orthorhombic BaSnS$_{3}$ (Pnma, No. 62) by r2SCAN+rVV10 => average volume per atom 24.4 Å³ per atom
tetragonal Ge$_{3}$O$_{4}$ (P4$_{2}$/mbc, No. 135), Cl$_\text{O}$ defect, 8g site at (0.33, 0.83, 0.25) by r2SCAN with HSE06 band edges => (+/0) CTL above the VBM 2.23 eV, (+/0) CTL below the CBM 0.95 eV, (0/-) CTL above the VBM 2.49 eV, (0/-) CTL below the CBM 0.69 eV
B1 calcia, oxygen diffusion via vacancies, ion charge: -2, path: the easiest by HSE06 on a learned potential's paths => migration barrier E$_{m}$ 1.91 eV
cubic Na$_{6}$CdI$_{8}$ (Fm$\bar{3}$m, No. 225) by r2SCAN+rVV10 => mean Bader effective charge Q$_{B}$ of Na 0.87 e, mean Bader effective charge Q$_{B}$ of Cd 0.92 e, mean Bader effective charge Q$_{B}$ of I -0.76 e
orthorhombic Y$_{12}$Ni$_{5}$Ga (Immm, No. 71) by r2SCAN => mean Bader basin volume V$_{Bader}$ of Y 21.5 Å^3, mean Bader basin volume V$_{Bader}$ of Ni 27.7 Å^3, mean Bader basin volume V$_{Bader}$ of Ga 42.0 Å^3
orthorhombic HfTiAl$_{5}$Si (Pmm2, No. 25) by r2SCAN => shear modulus G 103 GPa, Young's modulus of elasticity 241 GPa
Li2MnCl6 (P21/c) by r2SCAN+U => net spin moment 0.33 μB/atom
BaSrInNbO6 (F-43m), holes by HSE06 + spin-orbit coupling => thermopower S with 1e+18 carriers/cm³ at room temperature 734 μV/K, thermopower S with 1e+19 carriers/cm³ at room temperature 536 μV/K, thermopower S with 1e+20 carriers/cm³ at room temperature 340 μV/K, thermopower S with 1e+21 carriers/cm³ at room temperature 159 μV/K
monoclinic Ag$_{3}$OF$_{2}$ (C2/m, No. 12) by r2SCAN => V$_{zz}$ at the O nucleus -5.12 ×10²¹ V/m², (V$_{xx}$ − V$_{yy}$)/V$_{zz}$ at the O site 0.66, magnitude of the O quadrupole coupling constant 3.17 MHz, position of the highest-frequency peak in the oxygen NQR spectrum 0.887 MHz, V$_{zz}$ at the F nucleus 3.40 ×10²¹ V/m², (V$_{xx}$ − V$_{yy}$)/V$_{zz}$ at the F site 0.55
monoclinic Ni$_{3}$Cu$_{2}$Ga$_{2}$ (C2/m, No. 12) by r2SCAN => magnitude of the Ga quadrupole coupling constant 17.4 MHz, position of the highest-frequency peak in the gallium NQR spectrum 8.73 MHz
cubic PrMg$_{2}$(100)/monoclinic AlNbO$_{4}$(001) junction by r2SCAN+rVV10 => smallest cross-interface atomic separation 2.04 Å, interface dipole potential -0.283 eV
a-Ge–Si–Se–S (15 at.% Ge, 24 at.% Si, 51 at.% Se and 10 at.% S) by r2SCAN with HSE06's shift (remark: a learned potential made the glass) => n(1550 nm) 2.345
AgCuF6 (P312) by r2SCAN => energy above the ground-state hull 12 meV per atom, crystal binding energy relative to isolated atoms 2.91 eV/atom, D$_{calc}$ 5.00 g/cm3
chalcopyrite CuBS$_{2}$ by PBEsol => calculated bandgap 1.62 eV [experiment: optical gap 3.61 eV (at an unstated temperature, by diffuse reflectance, on a powder)]
monoclinic YMg$_{11}$Au (C2/m, No. 12) by r2SCAN (remark: metallic, and in good metals electrons carry most of the heat) => B/G 1.44, compressional wave velocity 5.37 km s⁻¹, shear wave velocity 3.22 km s⁻¹, Debye sound velocity v$_{D}$ 3.57 km s⁻¹, Debye temperature θ$_{D}$ 377 K, amorphous limit of the lattice thermal conductivity 0.83 W/m-K
zinc-blende gallium monoarsenide, H$_\text{i}$–Cu$_\text{Ga}$ center by HSE06 => (0/-) CTL above the VBM 0.15 eV, (0/-) CTL below the CBM 1.20 eV
tetragonal AcOAt (P4/nmm, No. 129) by r2SCAN+rVV10 => n(At 6p) per atom summed over filled states 5.2, DOS-weighted average of E − E$_{VBM}$ over occupied At 6p states -1.21 eV
MgPbP2 (I-42d) by PET-OMAD-S (machine-learned potential) => elastic stiffness constant C$_{44}$ 28.80 GPa, VRH Poisson's ratio 0.328, longitudinal sound speed in the polycrystalline material 4.089 km s⁻¹, v$_{t}$ (polycrystal) 2.069 km s⁻¹, elastic Debye temperature θ$_{D}$ 232.4 K
triclinic BaAg$_{2}$AlF$_{8}$ (P$\bar{1}$, No. 2) by r2SCAN => electron effective mass along a direction 7° from [001] 3.6 m_0, electron effective mass at 2° from the normal to the ac plane 11 m_0, electron effective mass at 3° from the a axis 46 m_0
hexagonal Ag$_{3}$In$_{4}$ (P6/mmm, No. 191) by r2SCAN => Ag-4d N(E$_{F}$) per eV per Ag atom 0.054, In-5s N(E$_{F}$) per eV per In atom 0.14, In-5p N(E$_{F}$) per eV per In atom 0.35
Nb3S5 (P1), (01-1) surface, ending in half a plane of Nb over 5 S by r2SCAN => work function φ 4.68 eV
orthorhombic Mn$_{3}$Ta$_{2}$Se$_{8}$ (Pbam, No. 55) by r2SCAN (remark: metallic, and in good metals electrons carry most of the heat) => B/G 1.31, compressional wave velocity 2.81 km s⁻¹, shear wave velocity 1.73 km s⁻¹, Debye sound velocity v$_{D}$ 1.91 km s⁻¹, Debye temperature θ$_{D}$ 199 K, amorphous limit of the lattice thermal conductivity 0.43 W/m-K
YScRu4 (F-43m) by r2SCAN => shortest Ru–Ru bond length 2.61 Å, Sc–Ru nearest-neighbor distance 3.07 Å, Y–Ru nearest-neighbor distance 3.07 Å
Li2BaSiS4 (I-42m) by r2SCAN => formation energy from the elements -1.60 eV/atom